Experimental results

When AgInS2 (chalcopyrite, I-42d, 16 atoms per cell) is measured, the conventional cell volume is 387.2 Å³.
Researchers measured K2HgO2 (I4/mmm, Z = 2, diffraction) and found that its conventional cell volume is 214.2 Å³.
Researchers measured Cs2LiGaF6 (P-3m1, 10 atoms per cell) and found that its conventional cell volume is 172 Å³.
Researchers measured FeS (mackinawite, P4/nmm, Z = 2) and found that its conventional cell volume is 68.25 Å³.
When C14H4F5S2 (P-1, 50 atoms per cell, 153 K, diffraction) is measured, the conventional cell volume is 593.7 Å³.
When CsUCrO6 (P21/c, 36 atoms per cell, 293 K, diffraction) is measured, the conventional cell volume is 613.8 Å³.
When VBe12 (I4/mmm, 26 atoms per cell, X-ray diffraction) is measured, the conventional cell volume is 220.1 Å³.
When LaH3 (BiF3 type (D03), Fm-3m, 16 atoms per cell) is measured, the conventional cell volume is 175.6 Å³.
Researchers measured Nb3Si (A15, Pm-3n, 8 atoms per cell, metastable, made by explosive compression) and found that its conventional cell volume is 134.2 Å³.
Researchers measured KMgF3 (E2_1 (perovskite type), Pm-3m, 5 atoms per cell) and found that its conventional cell volume is 64.48 Å³.
When BiOCl (tetragonal, P4/nmm, Z = 2, powder, XRD) is measured, the conventional cell volume is 111.7 Å³.
When HgMo6Cl14 (Pn-3, 84 atoms per cell, diffraction) is measured, the conventional cell volume is 2051 Å³.
When Ta3Sb (A15, Pm-3n, Z = 2) is measured, the conventional cell volume is 145.4 Å³.
When CaMgC2O6 (R-3, hexagonal axes, Z = 3, diffraction) is measured, the conventional cell volume is 320.8 Å³.
When GaSb (F-43m, 8 atoms per cell, 300 K) is measured, the conventional cell volume is 226.5 Å³.
Researchers measured PrInS2O (P4/nmm, Z = 2, 300 K, diffraction) and found that its conventional cell volume is 203.5 Å³.
When ThTe (Pm-3m, 2 atoms per cell, X-ray diffraction) is measured, the conventional cell volume is 56.05 Å³.
Researchers measured ErTa7O19 (P-6c2, 54 atoms per cell, single crystal, 100 K, single-crystal XRD) and found that its conventional cell volume is 660.6 Å³.
When CdH4Pb2C6N6O8 (C2/c, 108 atoms per cell, 293 K, diffraction) is measured, the conventional cell volume is 1180 Å³.
Researchers measured CsCaF3 (perovskite, Pm-3m, 5 atoms per cell) and found that its conventional cell volume is 94.32 Å³.
When BaGe3 (P63/mmc, 8 atoms per cell, 293 K, powder XRD) is measured, the conventional cell volume is 203.1 Å³.
Researchers measured PtAs2 (pyrite, Pa-3, Z = 4) and found that its conventional cell volume is 208.5 Å³.
Researchers measured Na2CaV4O12 (P4/nbm, 38 atoms per cell, powder diffraction) and found that its conventional cell volume is 538.1 Å³.
When Li0.5Al2.5O4 (alloy, ordered low-temperature primitive cubic, P4332, 56 atoms per cell) is measured, the conventional cell volume is 494.7 Å³.
Researchers measured CsCl (halite type, Fm-3m, Z = 4, high-temperature phase) and found that its conventional cell volume is 345.9 Å³.
Researchers measured GdFe6Ga6 (Immm, 26 atoms per cell, polycrystal, powder XRD) and found that its conventional cell volume is 377.5 Å³.
Researchers measured CuH4Cl2O2 (Pmna, Z = 2, diffraction) and found that its conventional cell volume is 224.6 Å³.
Researchers measured LiAlSiO4 (high eucryptite, hexagonal, P6222, 21 atoms per cell) and found that its conventional cell volume is 264.7 Å³.
Researchers measured SmIr2Si2 (high-temperature phase, CaBe2Ge2 type, P4/nmm, 10 atoms per cell, 300 K, powder XRD) and found that its conventional cell volume is 166.9 Å³.
Researchers measured KMnAg3(CN)6 (P312, Z = 1, 100 K, diffraction) and found that its conventional cell volume is 331.9 Å³.
Researchers measured CaC2 (C11, I4/mmm, 6 atoms per cell) and found that its conventional cell volume is 96.05 Å³.
When Nb3Ga (Pm-3n, Z = 2, experimental column of Table I) is measured, the conventional cell volume is 138.3 Å³.